First-principles data

formula, space group, system, theory, volume in PBEsol [Å³ per atom], formation energy in PBEsol [eV per atom], expt.
Li2NaSn, #225, compare: mixture, DFT (PBEsol), 20.07, -0.308, -
MgTa2O6, P42/mnm, compare: structure, DFT (PBEsol), 11.39, -2.924, volume 11.38 Å³/atom (diffraction)